Computed values

r2SCAN with spin–orbit coupling gives C28H26N4O8 (space group P-1) a spin-orbit-induced spin splitting in the valence band of 0.00 meV, a valence-band linear Rashba/Dresselhaus spin-splitting coefficient of 0.00 eV Å, a conduction-band spin splitting of 0.00 meV and a spin-splitting strength α in the conduction band of 0.00 eV Å.
DFT-r2SCAN predicts that Sc3Au2Al3 (space group #189) has a resistivity × MFP, worst axis of 25.2 ×10⁻¹⁶ Ω m².
In experiments on AuIn2 (Fm-3m), the volume is 22.91 Å³/atom (diffraction). DFT-r2SCAN gives fluorite-type AuIn2 a V/N of 23.7 A^3/atom.
DFT-r2SCAN gives Sr2Ir2Ga (space group #15) an avg. Im ε_inter for λ from 800 to 2500 nm of 21.